DFT results

compound & symmetry & method & volume per atom [Å³ per atom] & observed \\
\hline
Li2ZnI4 & Fd-3m & r²SCAN+rVV10 & 30 & Li2ZnI4 (Pnma): volume 31.79 Å³/atom (diffraction) \\